## C20H14CuO10 (P-1, Z = 1, 293 K, diffraction)
Measured results
volume of the unit cell: 427 Å³